DFT results

Ga6Zn6Ca (#71) by r²SCAN → mean Bader basin volume (Ca) 14.0 Å³, mean Bader basin volume (Zn) 15.3 Å³, mean Bader basin volume (Ga) 18.7 Å³
C8H6S2 (P21/c), +1.5% uniaxial strain along [001] by HSE06+D3 → lattice constant a 8.429 Å, lattice constant b 5.810 Å, lattice constant c 8.301 Å, density 1.441 g/cm³, mean distance to the nearest neighbour 1.195 Å, shortest distance from H to its first shell of neighbours 1.079 Å [observed: C8H6S2 (P21/c): a = 7.734, b = 5.729, c = 8.933 Å (single crystal, 133 K, single-crystal X-ray diffraction, on the paper's own axes)]
SnNb2C MAX phase (#194) by r²SCAN → thermal expansion at 300 K (a) 5.4 ppm/K, thermal expansion at 300 K (b) 5.4 ppm/K, thermal expansion at 300 K (c) 12.1 ppm/K [observed: linear thermal expansion coefficient 6.6 10⁻⁶/K (powder, in the basal plane, 298 to 1073 K, high-temperature X-ray diffraction), linear thermal expansion coefficient 14.5 10⁻⁶/K (211 MAX phase, along c, high-temperature diffraction)]
Ga3TlRb2F12 (#166) by r²SCAN → electrons per atom (filled shells, Rb 4p) 6.0, band centre from the valence band top (filled shells, Rb 4p) -8.49 eV, electrons per atom (filled shells, Tl 6s) 1.8, band centre from the valence band top (filled shells, Tl 6s) -1.46 eV, electrons per atom (filled shells, Tl 6p) 0.4, band centre from the valence band top (filled shells, Tl 6p) -3.20 eV